When Zr2SiAs3 (space group P-4m2, No. 115) is calculated with r2SCAN (remark: metallic, and in good metals electrons carry most of the heat), the bulk-to-shear modulus ratio is 2.06, the longitudinal wave velocity is 5.50 km/s, the S-wave velocity VS is 2.99 km/s, the mean sound speed is 3.33 km/s, the TD is 375 K and the amorphous limit of the lattice thermal conductivity is 0.91 W/(m·K).
We ran HSE06 on TmAc3P2N6 (space group P-3m1) (remark: 4f levels left out) and found that its calculated minimum direct energy gap is 2.20 eV, its calculated Eg (with SOC) is 1.97 eV and its calculated direct gap Eg,dir with spin-orbit coupling included is 2.18 eV.
We ran BLYP on Mg3Zn2Se2Te3 (space group R3m, No. 160) ((10-10) plane strained biaxially by +1%) and found that its elastic strain energy is 1.323 meV/atom and its mean in-plane stress σ∥ (positive = tensile) is 0.649 GPa.
We ran r2SCAN+rVV10 on Cr2ZrTe4 (space group C2/m, No. 12) and found that its Bader volume averaged over Cr sites is 12.9 Å³, its Bader volume averaged over Zr sites is 15.8 Å³ and its Bader volume averaged over Te sites is 35.6 Å³.
When Ga2VMoO6 (space group C2/c) (at 300 K) is calculated with r2SCAN+U, the lattice thermal conductivity κL in the a direction is 14 W/(m·K), the κL,b is 12 W/(m·K) and the lattice thermal conductivity κl in the c direction is 14 W/(m·K).
When MgMnN2 (space group R-3m) is calculated with r2SCAN, the magnitude of CQ(Mn) is 2.97 MHz, the highest ν_NQR(Mn) is 0.834 MHz, the Vzz at the N nucleus is -0.79 ×10²¹ V/m², the asymmetry parameter η of the N EFG tensor is 0.11, the magnitude of CQ(N) is 0.390 MHz and the highest ν_NQR(N) is 0.303 MHz.
When a (211)-oriented NdMg4Ga2 surface (space group P4_2/mnm, No. 136) is calculated with r2SCAN, the E_surf is 0.89 J/m^2.
When Ta2Nb4As3Bi3 (space group Cm, No. 8) ((100) plane strained biaxially by -1.5%) is calculated with PET-OMat-S (machine-learned potential), the elastic strain energy is 6.878 meV/atom and the mean in-plane stress σ∥ (positive = tensile) is -3.465 GPa.
We ran r2SCAN on Ti4Cr2Ga3C3 (space group C2/c, No. 15) and found that its 3d orbital population per Ti atom (occupied states) is 2.8, its titanium 3d band centre (filled states only, Fermi level at zero) is -2.69 eV, its 3d orbital population per Cr atom (occupied states) is 5.0, its chromium 3d band centre (filled states only, Fermi level at zero) is -2.58 eV, its 4s orbital population per Ga atom (occupied states) is 1.2 and its gallium 4s band centre (filled states only, Fermi level at zero) is -6.40 eV.
We ran r2SCAN on CaNiPd (space group Imma, No. 74) and found that its K0 is 103 GPa.
When Cs3CuF6 (space group P-1, No. 2) (at p = 6 GPa) is calculated with HSE06, the softest optical mode frequency at q = 0 (negative if unstable) is 47.80 1/cm.
We ran r2SCAN+rVV10 on a (20-3)-oriented BiSe2 surface (space group C2/m, No. 12) (outermost layer Se, subsurface Se and Se, from the bulk band edges) and found that its E_vac − E_CBM is 4.90 eV.
We ran r2SCAN on a chemically disordered alloy of Ru0.5Sc0.5Al (space group Pm-3m, No. 221) (remark: The cell didn't keep the structure that is given, since its atoms moved up to 1.5 Å from their sites and it was strained by 7%, so its values are those of a distorted form) and found that its ΔEf is -0.56 eV per atom.
When TlInMnSnI6 (space group R3, No. 146) is calculated with LDA, the direction-averaged hole mass mh (harmonic mean) is 0.424 m₀ and the maximum spin magnetic moment on a single atom is 4.381 μB.
We ran PBEsol on Ti5In (space group P-62m, No. 189) ((0001) plane strained biaxially by +0.5%) (remark: without LO-TO splitting) and found that its highest-frequency Γ mode without LO–TO splitting is 249 1/cm.
We ran r2SCAN on La3Mg7Cu4 (space group C2/m, No. 12) and found that its Mg–Cu nearest-neighbor distance is 2.63 angstrom and its La–Cu nearest-neighbor distance is 3.13 angstrom.
We ran r2SCAN+U+rVV10 on Fr2VI5 (space group Fmm2) and found that its formation energy relative to the convex hull is 65 meV/atom, its D_calc is 4.86 g/cm^3 and its spin-orbit-corrected formation energy per atom is -1.121 eV per atom.
We ran r2SCAN on Rh4GeSb3 (space group Pm, No. 6) and found that its 5s orbital population per Sb atom (occupied states) is 1.6, its antimony 5s band centre (filled states only, Fermi level at zero) is -10.40 eV, its 5p orbital population per Sb atom (occupied states) is 3.1 and its antimony 5p band centre (filled states only, Fermi level at zero) is -4.39 eV.
When CaScNi2P2 (space group P-3m1, No. 164) is calculated with r2SCAN, the (ρλ)_max (worst transport axis) is 571 ×10⁻¹⁶ Ω m².
We ran r2SCAN+rVV10 with HSE06 band edges on cubic ScPt3(100)/cubic CaS(100), fit 2 (remark: this method failed a lab check: a barrier's change between two metals on one substrate) and found that its n-SBH is 1.29 eV and its p-SBH is 2.10 eV.
We ran r2SCAN on Cu2MgSiSe3S (space group Cm) and found that its percent change in lattice parameter a per 1% change in volume is 0.29, its percent change in lattice parameter b per 1% change in volume is 0.30 and its Δc/c (%) per 1% ΔV/V is 0.36.
We ran a hybrid's calculation of manganese's light (HSE06 ΔSCF on r2SCAN+U's structure, scaled to measurement) on ZnInAlO4 (space group Cmcm, No. 63) and found that its photon energy of Mn(II) emission is 2.201 eV.
We ran r2SCAN on TbFe2Al (space group P-3m1, No. 164) and found that its K0 is 93 GPa.
We ran r2SCAN on InF2 (space group C2/c, No. 15) (remark: without LO-TO splitting) and found that its highest-frequency Γ mode without LO–TO splitting is 539 1/cm.